V6Ru5Ir [P2/m] by DFT-r2SCAN -> states at Fermi level with spin-orbit coupling 0.45 per eV per atom, cohesive energy with spin-orbit coupling 5.75 eV/atom
Gd₂Zn(SO₄)₂(TeO₃)₂ [#2] by DFT-r2SCAN -> shear modulus 28.5 GPa, Young's modulus 71.6 GPa, Poisson ratio 0.26, density 5.25 g/cm³, hydrostatic bulk modulus 44.2 GPa, universal anisotropy index 1.6
(GdₓY₁₋ₓ)₂WO₆ (x = 0.125) [#19], randomly mixed alloy by DFT-r2SCAN -> mean nearest neighbour distances (Gd–O) 2.36 Å, mean nearest neighbour distances (Y–O) 2.33 Å
NbPt₆Zn [#123] by DFT-r2SCAN -> field gradient Vzz (Nb) 0.44 ×10²¹ V/m², field gradient's asymmetry (Nb) 0.00, quadrupole coupling size (Nb) 3.41 MHz, highest NQR line (Nb) 0.569 MHz, field gradient Vzz (Zn) 0.96 ×10²¹ V/m², field gradient's asymmetry (Zn) 0.00
Mg₃Rh₂In₇ [#15] by DFT-r2SCAN -> mean Bader charge (Mg) 1.51 e, mean Bader charge (Rh) -1.72 e, mean Bader charge (In) -0.16 e
LuGa3 [I4/mmm] by DFT-PBEsol -> volume 18.3 Å³/atom; vs experiment: LuGa3 (Pm-3m): volume 18.11 Å³/atom (diffraction)
Ni₂Pt₃Cu [#123] by DFT-r2SCAN -> absorption of a small sphere in water (400 to 700 nm) 15 μm²/μm³, absorption of a small sphere in water (700 to 1350 nm) 3.2 μm²/μm³
La₂AuP₂O [#12], hole transport by r²SCAN + SOC (remark: The undoped crystal's own electrons and holes change the coefficient by 10 μV/K or more up to 10¹⁹ per cm³ at 300 K, up to 10²⁰ at 600 K and up to 10²⁰ at 900 K, and the second set's often at heavier doping and lower temperature too. Those values, of which some even have their sign reversed, hang on the gap, and on giving electrons and holes the same relaxation time. r2SCAN usually makes a gap too narrow. HSE06 gives these bands a gap of 0.18 eV) -> Seebeck coefficient at 300 K (doping 1e+18 per cm³) -48 μV/K, Seebeck coefficient at 300 K (doping 1e+19 per cm³) 9 μV/K, Seebeck coefficient at 300 K (doping 1e+20 per cm³) 97 μV/K, Seebeck coefficient at 300 K (doping 1e+21 per cm³) 10 μV/K
Y₂InNpO₈ [#65] by DFT-r2SCAN -> mean Bader charge (Y) 2.28 e, mean Bader charge (In) 1.98 e, mean Bader charge (Np) 2.96 e, mean Bader charge (O) -1.19 e
AlAs₁₋ₓPₓ (x = 0.5)/GaP, coherently strained to (001)-oriented GaP by HSE06 + SOC -> electron barrier from the first layer into the second 0.566 eV, hole barrier from the first layer into the second -0.199 eV, computed first layer's gap 1.852 eV, computed second layer's gap 2.218 eV
BaCaCoO4 [P21/m] by r²SCAN+U -> gap slope with pressure -14.9 meV/GPa, computed gap slope with log volume 0.83 eV, computed least direct gap slope with log volume 0.72 eV, log moment slope with log volume 0.05, hydrostatic bulk modulus 55.5 GPa
Ga₂Sb [#194], ε = +2.4% along [0001], all other strain components zero by DFT-HSE06 -> lowest optical phonon at the zone centre (negative if imaginary) -36.31 cm⁻¹
CoSn [#62] by DFT-r2SCAN -> mean Bader basin volume (Co) 14.1 Å³, mean Bader basin volume (Sn) 19.8 Å³
half-Heusler YNiSb(110)/tetragonal La₂O₂Te(103) heterointerface by r²SCAN+rVV10 with HSE06 band edges -> valence offset (film less substrate) 1.01 eV, conduction offset (film less substrate) -1.21 eV
HfZrRhZn [#99] by DFT-r2SCAN -> interband ε2 (3 eV) 10, interband ε2 (5 eV) 11
Ti₂MnAg [#123] by DFT-r2SCAN -> mean Bader charge (Ti) 1.14 e, mean Bader charge (Mn) -1.38 e, mean Bader charge (Ag) -0.90 e
CaMg₄Zn₂ [#65] by DFT-r2SCAN -> field gradient Vzz (Ca) 0.65 ×10²¹ V/m², field gradient's asymmetry (Ca) 0.23, quadrupole coupling size (Ca) 0.638 MHz, highest NQR line (Ca) 0.136 MHz, field gradient Vzz (Zn) -2.56 ×10²¹ V/m², field gradient's asymmetry (Zn) 0.57
Ni₆Zn₂Ge [#189] by DFT-r2SCAN -> electrons per atom (filled shells, Ni 3d) 9.0, band centre from the Fermi level (filled shells, Ni 3d) -1.70 eV, electrons per atom (filled shells, Zn 3d) 10, band centre from the Fermi level (filled shells, Zn 3d) -7.29 eV, electrons per atom (filled shells, Ge 4s) 1.4, band centre from the Fermi level (filled shells, Ge 4s) -10.03 eV
TaNb5P6 [Amm2] by PET-OMat-S (machine-learned potential) -> volume 16.2 Å³/atom
TiMo5Si2 [P-4m2] by DFT-r2SCAN -> states at the Fermi level 0.43 per eV per atom
1:2 ordered perovskite Ba₃MgTa₂O₉, N incorporated on the O sublattice, 3e site (0.5, 0, 0) by r²SCAN with HSE06 band edges -> transition level above valence band (0/-1) 1.87 eV, transition level below conduction band (0/-1) 2.99 eV
KCaTmBr₆ [#163] by r²SCAN+rVV10 (remark: 4f levels left out) -> energy above hull 6 meV/atom, density 3.85 g/cm³
rhombohedral Ga₇Te₁₀(011̄2) on a cubic CdSe(110) substrate by r²SCAN+rVV10 -> work of separation 0.42 J/m², shortest distance across 2.44 Å, interface dipole 0.24 eV
Al₃Ga₄N₄P₃ [#44] by DFT (LDA) -> computed band gap 0.00 eV